compound	symmetry	case	functional	remark	room-temperature resistivity [μΩ cm]	measured
hexagonal Li2ZnSi	P63/mmc	-	r²SCAN	-	22	resistivity 118 μΩ cm (300 K)
hexagonal Au3Cd	P63/mmc	-	r²SCAN	-	7	-
D022 TaAl3	I4/mmm	-	r²SCAN	doubtful	23	resistivity 141.9 μΩ cm
trigonal NbWCN	P3m1	-	r²SCAN	doubtful	25	-
rock-salt ScSb	Fm-3m	-	GGA-PBEsol	doubtful	15	-
tetragonal Ta2Te	P4/nmm	-	GGA-PBEsol	-	143	-
SrZnSi	P-6m2	-	r²SCAN	-	51	-
hexagonal CaPdCd	P-62m	-	GGA-PBEsol	-	10	-
rutile RuO2	-	+1% (001) biaxial strain	GGA-PBEsol	doubtful	52	unstrained RuO2 (P42/mnm): resistivity 36.1 μΩ cm (single crystal, 300 K)
tetragonal LaAlGe	I41md	+3.6% (001) biaxial strain	GGA-PBEsol	doubtful	51	unstrained LaAlGe (body-centred tetragonal, LaPtSi type, I41md): resistivity 68 μΩ cm (single crystal, 300 K)
rock-salt LaSe	-	-	GGA-PBEsol	doubtful	18	resistivity 50 μΩ cm (NaCl type)
WC-type NbN	P-6m2	uniaxial strain ∥ [11-20]: +2%, transverse dimensions constant	GGA-PBEsol	doubtful	33	unstrained NbN (phase not stated): resistivity 78 μΩ cm
cubic LaPo	Fm-3m	-	r²SCAN	-	42	-
rhombohedral Li2BeSi	R-3m	-	r²SCAN	-	30	-
cubic Li2AlZn	F-43m	periodic 1/1 multilayer	r²SCAN	-	6	-
kotulskite (PdTe)	P63/mmc	at p = 2 GPa	GGA-PBEsol	-	21	PdTe (NiAs-type hexagonal, P63/mmc) at ambient pressure: resistivity 61.7 μΩ cm (single crystal, 300 K, four-probe resistivity)
hexagonal BaPtAs	P-6m2	-	r²SCAN	-	55	-
WGeSi	I4mm	-	GGA-PBEsol	-	15	-
RaNi2Ge	P63/mmc	-	r²SCAN	-	24	-
hexagonal Li2Ir	P6/mmm	-	r²SCAN	-	3	-
trigonal HfTi2C3	P-3m1	-	GGA-PBEsol	-	14	-
cubic PtCu3	Pm-3m	at p = 9 GPa	GGA-PBEsol	doubtful	3	PtCu3 (ordered L1_2, Pm-3m) at ambient pressure: resistivity 2.7 μΩ cm (298 K, phonon part only, residual resistivity subtracted)
B2 MgAg	-	at p = 5 GPa	GGA-PBEsol	-	3	MgAg (Pm-3m) at ambient pressure: resistivity 4.873 μΩ cm
tetragonal W7Ti	P-4m2	-	GGA-PBEsol	-	33	-
tetragonal Hf2CuAl	P4/mmm	keeping the Ti2CuAl lattice	GGA-PBEsol	-	16	-
hexagonal Ti5Sn3O	P63/mcm	-	r²SCAN	-	80	-
cubic Ti3AlB	Pm-3m	keeping the Ti3AlC lattice	GGA-PBEsol	-	49	-
hexagonal SrZn5	P6/mmm	-	r²SCAN	-	15	-
cubic Au	Fm-3m	-	GGA-PBEsol	-	2	resistivity 2.2 μΩ cm (fcc, 293 K)
tetragonal In	I4/mmm	-	GGA-PBEsol	-	8	resistivity 8 μΩ cm (293 K, bulk metal)
hexagonal MoP	P-6m2	-	GGA-PBEsol	-	10	-
hexagonal close-packed Li	-	uniaxial strain ∥ [0001]: +3%	r²SCAN	-	9	unstrained Li (Im-3m): resistivity 8.55 μΩ cm (273 K, conductivity)